Crystal, Space group, Method, Result, observed
Ba₃NiO₄, R3̄, r2SCAN+U+rVV10, modulus of rigidity (G) 36 GPa; elastic modulus 95 GPa, -
BaCu₉Ge₄, I4/mcm, r²SCAN, modulus of rigidity (G) 60.4 GPa; elastic modulus 154 GPa; Poisson's ratio 0.28; density 8.08 g/cc; bulk modulus (K) 114 GPa; Ranganathan–Ostoja-Starzewski anisotropy index 0.06, -
tetragonal Ruddlesden–Popper La₄Ni₃O₁₀, -, r2SCAN+U, modulus of rigidity (G) 92.3 GPa; elastic modulus 236 GPa; Poisson's ratio 0.28; density 7.17 g/cc; bulk modulus (K) 178 GPa; Ranganathan–Ostoja-Starzewski anisotropy index 0.08, "La4Ni3O10 (Fmmm): density 7.16 g/cm³ (powder, 298 K, from literature cell parameters, X-ray density); La4Ni3O10 (monoclinic trilayer Ruddlesden-Popper, P21/c): bulk modulus 188 GPa (powder, 300 K, high-pressure synchrotron XRD)"
LaIr₂Si, I4₁/amd, r²SCAN, modulus of rigidity (G) 69.6 GPa; elastic modulus 184 GPa; Poisson's ratio 0.32; density 12.1 g/cc; bulk modulus (K) 170 GPa; Ranganathan–Ostoja-Starzewski anisotropy index 0.14, -
NbCoB₂, Pnma, r²SCAN, modulus of rigidity (G) 184 GPa; elastic modulus 452 GPa; Poisson's ratio 0.23; density 7.51 g/cc; bulk modulus (K) 276 GPa; Ranganathan–Ostoja-Starzewski anisotropy index 0.21, -
Nb₃Ru₂Au, P4/mmm, r²SCAN, modulus of rigidity (G) 73.4 GPa; elastic modulus 198 GPa; Poisson's ratio 0.35; density 11.4 g/cc; bulk modulus (K) 216 GPa; Ranganathan–Ostoja-Starzewski anisotropy index 0.45, -
TiCoAl₂, P4/mmm, r²SCAN, modulus of rigidity (G) 91.4 GPa; elastic modulus 221 GPa; Poisson's ratio 0.21; density 4.84 g/cc; bulk modulus (K) 127 GPa; Ranganathan–Ostoja-Starzewski anisotropy index 0.81, -
TaRu₂P, Pnma, r²SCAN, modulus of rigidity (G) 147 GPa; elastic modulus 375 GPa; Poisson's ratio 0.27; density 12.3 g/cc; bulk modulus (K) 276 GPa; Ranganathan–Ostoja-Starzewski anisotropy index 0.25, -
LiMgFeO₃, Imm2, r2SCAN+U, modulus of rigidity (G) 110 GPa; elastic modulus 266 GPa, -
La4Bi2SbTe, P2/m, r2SCAN+rVV10, modulus of rigidity (G) 31.7 GPa; elastic modulus 80.0 GPa; Poisson's ratio 0.26; density 7.19 g/cc; bulk modulus (K) 56.4 GPa; Ranganathan–Ostoja-Starzewski anisotropy index 1.9, -
Cu₂ZnTiS₄, I4̄2m, r²SCAN, modulus of rigidity (G) 23.8 GPa; elastic modulus 65.2 GPa; Poisson's ratio 0.37; density 4.06 g/cc; bulk modulus (K) 84.1 GPa; Ranganathan–Ostoja-Starzewski anisotropy index 0.60, -
Y₂TaC₂, C2/c, r²SCAN, modulus of rigidity (G) 89.6 GPa; elastic modulus 216 GPa; Poisson's ratio 0.21; density 7.34 g/cc; bulk modulus (K) 121 GPa; Ranganathan–Ostoja-Starzewski anisotropy index 0.32, -
BaMgB2O5, C2, r²SCAN, modulus of rigidity (G) 27.4 GPa; elastic modulus 71.3 GPa; Poisson's ratio 0.30; density 3.70 g/cc; bulk modulus (K) 52.5 GPa; Ranganathan–Ostoja-Starzewski anisotropy index 2.9, -
CuSbAsO₆, C2/c, r²SCAN, modulus of rigidity (G) 56.6 GPa; elastic modulus 147 GPa; Poisson's ratio 0.30; density 6.06 g/cc; bulk modulus (K) 106 GPa; Ranganathan–Ostoja-Starzewski anisotropy index 1.9, -
TaCoRuAl, F-43m, r²SCAN, modulus of rigidity (G) 108 GPa; elastic modulus 280 GPa; Poisson's ratio 0.30; density 11 g/cc; bulk modulus (K) 228 GPa; Ranganathan–Ostoja-Starzewski anisotropy index 0.38, -
Hf₂Co₂In, Immm, r²SCAN, modulus of rigidity (G) 50.0 GPa; elastic modulus 134 GPa; Poisson's ratio 0.34; density 11.6 g/cc; bulk modulus (K) 141 GPa; Ranganathan–Ostoja-Starzewski anisotropy index 0.30, -